DFT results

crystal; symmetry; method; remark; enthalpy of formation [eV/atom]; lab value
Gd6RhCl10; P-1, #2; r2SCAN+rVV10; -; -2.21; -
B2Al2NAs2P; P1, #1; r2SCAN; -; -0.36; -
Ag7PdF12; R-3; r2SCAN; -; -1.25; -
Hf2NbIn; Cmcm, #63; r2SCAN; -; -0.16; -
CuInS2; P3m1, #156; r2SCAN; -; -0.58; CuInS2 (I-42d): formation enthalpy -221.7 kJ/mol
Cs2LiCdSb2; Ibam, #72; r2SCAN+rVV10; -; -0.55; -
LaAu2Pb2; I4/mmm, #139; r2SCAN; -; -0.40; -
Ag2HgSiTe4; I-42m, #121; HSEsol; -; -0.18; -
CsLaP4O12; P21, #4; r2SCAN+rVV10; -; -2.70; -
TiIr2Ga; I4/mmm; HSE06; -; -1.01; -
Cs2NaIrF6; Fm-3m, #225; r2SCAN; -; -2.54; -
V4MoSe10; R3m, #160; r2SCAN+rVV10; -; -0.83; -
FePtO4; I41md, #109; r2SCAN+U; -; -1.04; -
SrScSb; I4/mmm, #139; LDA; doubtful: it includes the strain energy of another functional's geometry; -0.85; -
YAg7F12; P-1, #2; r2SCAN; -; -1.81; -
AgHg2Cu3; P-3m1, #164; r2SCAN+SOC; -; 0.10; -
HfCu3S4; P-43m, #215; PET-OMat-S (machine-learned potential); -; -0.63; -
BaSr3Ga2; Pmc21, #26; r2SCAN; -; -0.29; -
KNaZn3O4; Cm, #8; r2SCAN; -; -1.61; -
In2P2S2TeSe5; P1, #1; LDA; doubtful: it includes the strain energy of another functional's geometry; -0.21; -
Ag2ZnSiO4; I-4, #82; HSE06; -; -1.51; -
Hf2S; P-3m1, #164; HSE06; doubtful: it includes the strain energy of another functional's geometry; -1.13; -
IrNi; Pm-3m, #221; PBEsol; -; 0.15; -
Ni2TeS2; P3, #143; r2SCAN+rVV10; -; -0.36; -
Ca2LaNi6Pt3; R-3m; r2SCAN; -; -0.46; -
LiMg2InTe4; I-42m, #121; HSE06+D3; -; -0.84; -
MnIn2; P4/mmm, #123; LDA; -; 0.11; -
Mg2LaTaO6; C2/m, #12; LDA; -; -3.20; -
WMoRhPt; Pmmm, #47; r2SCAN; -; -0.24; -
Sc2TiO5; P21/c, #14; r2SCAN; -; -3.68; -
MgRh2B; Pmma, #51; r2SCAN; -; -0.54; -
Cu2HgBr3I; P1, #1; PBEsol; -; -0.44; -